DFT results

compound & space group & system & method & result & experiment \\
\hline
Li6AuCd5 & Immm & - & DFT-r2SCAN & unscreened plasma energy of the conduction electrons 7.16 eV; lowest principal unscreened plasma frequency 7.02 eV; lowest plasmon excitation energy 8.46 eV; −ε′/ε″ (633 nm) 1.7; solar absorptance αs (opaque) 16 %; luminous transmittance of a 10 nm thick film 27 % & - \\
Cu2HgSiTe2Se2 & C2 & Mg-on-Cu substitution, in the growth limit that most favours this defect & r2SCAN+rVV10 with HSE06 band edges & defect formation energy with EF halfway between the VBM and CBM 0.90 eV & - \\
Sr2LaNbO6 & R-3 & - & r2SCAN+D3(BJ) & V/N 15 Å³ per atom & - \\
Li2AgBi3Se6 & C2/m & - & DFT-r2SCAN & formation energy from the elements -0.7 eV atom⁻¹ & - \\
GeSi2 & P-3m1 & - & DFT-HSE06 & calculated bandgap energy 0.8 eV & - \\
Ni6PtB3 & P21/m & - & DFT-r2SCAN & bandwidth of hyperbolic dispersion 0.00 eV; average interband contribution to Im(ε) in the 800–2500 nm range 47 & - \\
Ca3Pd3Ag & Cmcm & - & DFT-r2SCAN & bulk resistivity times mean free path along the axis where the product is largest 24.0 ×10⁻¹⁶ Ω m² & - \\
β-NiS & - & - & DFT (LDA) & V/N 13 Å³ per atom & volume = 14.02 Å³/atom (diffraction) \\
ZnTi(BO3)2 & P21/c & interstitial O & r2SCAN with HSE06 band edges & zero-phonon line (ZPL) for electron capture at q = -1 2.34 eV; relaxation energy E_rel (electron capture, initial charge -1) 1.29 eV; ⟨ħω⟩ (e⁻ capture, initial q = -1) 91 meV; Huang–Rhys factor (lower bound) for electron capture in the -1 charge state 14.1; classical CC-diagram barrier to nonradiative electron trapping by a defect of charge -1 0.21 eV; PL band maximum ħω_max for radiative capture of a CBM electron in charge state -1 1.05 eV & - \\
W2SeS3 & P63/mmc & interstitial H & r2SCAN+rVV10, against HSE06's band edges & trap depth of the deepest defect level, relative to the nearest band edge 0.33 eV; depth of the donor charge transition level from the CBM 0.33 eV; energy of the defect's acceptor level (E_VBM = 0) 1.23 eV; formation energy of interstitial H⁺ with the Fermi level at the valence band maximum 1.30 eV & - \\
Na5HfAs3 & P21/c & - & DFT-r2SCAN & average Bader volume per Na atom 10.7 Å^3; average Bader volume per Hf atom 17.4 Å^3; average Bader volume per As atom 49.3 Å^3 & - \\
V3Ru4Ge & R-3m & - & DFT-r2SCAN & spontaneous magnetization 0.21 T; spin polarization at EF 56 % & - \\
Cd2Si2AsP3 & C2 & - & DFT-HSE06 & κ_lat (a axis, 300 K, HSE06 BTE) 10.58 W m-1 K-1; lattice thermal conductivity along the b axis at room temperature from the Boltzmann transport equation with HSE06 10.69 W m-1 K-1; lattice thermal conductivity along the c axis at room temperature (BTE, HSE06) 11.24 W m-1 K-1; phonon mean free path at 50% cumulative lattice thermal conductivity at room temperature (BTE, HSE06) 385.2 nm; orientation-averaged phonon thermal conductivity at room temperature excluding phonon-isotope scattering (BTE with the HSE06 hybrid functional) 10.97 W m-1 K-1; relative contribution of four-phonon processes to the scattering of heat-carrying modes at room temperature, from the Boltzmann transport equation with HSE06 9.0 % & - \\
ZrTi6Sb6 & P6/mmm & - & DFT-r2SCAN & nearest-neighbour bond length d(Ti–Sb) 2.83 Å; nearest-neighbour bond length d(Zr–Sb) 2.90 Å & - \\
InAl2NP2 & Imm2 & - & DFT-HSE06 & calculated bandgap energy 1.7 eV & - \\
fcc Pt(100)/orthorhombic SrHfO3(010) & - & - & r2SCAN+rVV10 & shortest distance across the interface 2.08 Å; interface dipole (ID) 1.47 eV & - \\